Formula & Symmetry & System & measured & Functional & Remark & Result \\
\hline
C5H15Cl2NPW & P-1 & - & - & r²SCAN+rVV10 & - & E$_{coh}$ (SOC) 4.02 eV/atom \\
GdAl2Si2 & P-3m1 & - & - & DFT (r2SCAN) & - & ε$_{2}$^inter(3 eV) 17; ε$_{2}$^inter(5 eV) 12 \\
GeIrSe & P21/c & - & - & DFT (r2SCAN) & - & bulk modulus K 145 GPa \\
RbLiBr2 & Cmcm & - & - & r²SCAN+rVV10 & - & nearest-neighbour bond length d(Li–Br) 2.49 angstrom; nearest-neighbour bond length d(Rb–Br) 3.43 angstrom \\
Na$_{2}$SO$_{4}$-II & - & - & Na2SO4 (Fddd): formation enthalpy -2.066 eV/atom (298 K) & DFT (r2SCAN) & - & ΔE$_{f}$ -1.96 eV/atom \\
SrYAgTe$_{2}$Se & Cmcm & holes & - & r²SCAN+SOC & The undoped crystal's own electrons and holes change the coefficient by 10 μV/K or more up to 10¹⁸ per cm³ at 900 K, and the second set's often at heavier doping and lower temperature too. Those values hang on the gap, and on giving electrons and holes the same relaxation time. r2SCAN usually makes a gap too narrow. HSE06 gives these bands a gap of 1.37 eV & Seebeck coefficient at 300 K and a carrier concentration of 1e+18 cm⁻³ 413 uV/K; Seebeck coefficient at 300 K and a carrier concentration of 1e+19 cm⁻³ 230 uV/K; Seebeck coefficient at 300 K and a carrier concentration of 1e+20 cm⁻³ 104 uV/K; Seebeck coefficient at 300 K and a carrier concentration of 1e+21 cm⁻³ 26 uV/K \\
elpasolite Cs$_{2}$NaYF$_{6}$ & - & - & highest zone-centre phonon 468 cm⁻¹ & DFT (r2SCAN) & without LO-TO splitting & highest Γ-point phonon frequency 468 cm-1 \\
a-Al$_{3}$NO$_{3}$ & - & O self-interstitial, mean over sites & - & hybrid DFT (HSE06) & this method failed its lab check in oxides; a learned potential made the glass & (0/1+) CTL above the VBM 1.57 eV; (0/1+) CTL below the CBM 3.00 eV; (1-/0) CTL above the VBM 2.29 eV; (1-/0) CTL below the CBM 2.28 eV; (1-/1+) CTL above the VBM 1.93 eV; (1-/1+) CTL below the CBM 2.64 eV \\
a-Al$_{21.6}$La$_{18.4}$O$_{60}$ & - & - & - & r²SCAN+rVV10 & a learned potential made the glass; this method failed its lab check; its conductivities tend to be low & Allen–Feldman thermal conductivity κ$_{AF}$ at T = 100 K 0.390 W/(m·K); Allen–Feldman thermal conductivity κ$_{AF}$ at T = 150 K 0.545 W/(m·K); Allen–Feldman thermal conductivity κ$_{AF}$ at T = 200 K 0.656 W/(m·K); Allen–Feldman thermal conductivity κ$_{AF}$ at T = 250 K 0.734 W/(m·K); Allen–Feldman thermal conductivity κ$_{AF}$ at T = 400 K 0.859 W/(m·K); Allen–Feldman thermal conductivity κ$_{AF}$ at T = 500 K 0.898 W/(m·K) \\
Cu3MgO4 & Pmm2 & - & - & DFT (r2SCAN) & - & theoretical density 5.80 g/cm^3 \\
K6IBr3Cl2 & C2/m & - & - & r²SCAN+rVV10 & - & m$_{e}$* 0.40 m_0 \\
MgZn$_{2}$Te$_{3}$ & P$\bar{4}$m2 & - & - & DFT (PBEsol) & - & ΔE$_{f}$ -0.53 eV/atom \\
CrBrCl2 & C2/m & - & - & hybrid DFT (HSE06) & - & calculated VBM–CBM gap 3.31 eV \\
Sr$_{7}$Cu$_{16}$MgO$_{24}$ & P1 & - & - & r²SCAN+U & - & site magnetic moment (max.) 0.60 μ_B; magnetic polarization J 0.00 T; energy gain of the FM state over the most stable alternative spin configuration -152 meV per magnetic atom \\
Li$_{4}$PdPuO$_{6}$ & C2 & - & - & DFT (r2SCAN) & - & theoretical density 6.48 g/cm^3 \\
PdNi$_{5}$ & P$\bar{3}$m1 & (10$\bar{1}$0) face, 4.4 Å film & - & PBEsol+DMFT & - & maximum dynamically screened moment of a d shell in the paramagnetic state 0.876 μ_B; highest instantaneous on-site magnetic moment of the d electrons 1.045 μ_B \\
Na$_{8}$P$_{2}$S & C2/m & - & - & DFT (r2SCAN) & - & m$_{h}$* (∥ b) 0.39 m_0; m*$_{h}$,∥c 3.8 m_0; hole effective mass perpendicular to the bc plane 9.5 m_0 \\
GaCrMoO$_{6}$ & P4$_{2}$nm & - & - & hybrid DFT (HSE06) & - & max abs(m) in Cr atomic spheres 2.42 μ_B \\
ScHfCu & I4mm & (110) face, 8.9 Å film & - & DFT (r2SCAN) & - & mean NN distance 2.672 angstrom; separation of the film's two opposite outermost atomic planes 6.755 angstrom; min. internuclear distance 2.582 angstrom \\
Ca2Zn & I4/mcm & - & - & DFT (r2SCAN) & - & bulk modulus K 28 GPa \\
C$_{8}$H$_{18}$N$_{2}$NiO$_{6}$ & P2$_{1}$ & - & - & r²SCAN+rVV10 & - & m$_{e}$* 36.00 m_0 \\
BaSrAgZn & F$\bar{4}$3m & - & - & DFT (r2SCAN) & - & Ba 5p orbital occupancy per atom 6.0; centre of gravity of the occupied Ba 5p states with respect to the Fermi energy -13.96 eV; Ag 4d orbital occupancy per atom 9.9; centre of gravity of the occupied Ag 4d states with respect to the Fermi energy -4.74 eV; Zn 3d orbital occupancy per atom 10; centre of gravity of the occupied Zn 3d states with respect to the Fermi energy -7.31 eV \\
TiPt2In & Fm-3m & on the lattice of TiNi2In & - & DFT (PBEsol) & - & lowest Γ-point phonon frequency excluding acoustic modes (imaginary reported as negative) 101.4 cm-1 \\
B1 PbSe & - & holes & - & HSE06+SOC & - & peak thermoelectric power factor per relaxation time at 300 K for a thermopower magnitude of 100 μV/K or more 3.8 ×10¹⁰ W/(m K² s); peak thermoelectric power factor per relaxation time at 600 K for a thermopower magnitude of 100 μV/K or more 79 ×10¹⁰ W/(m K² s) \\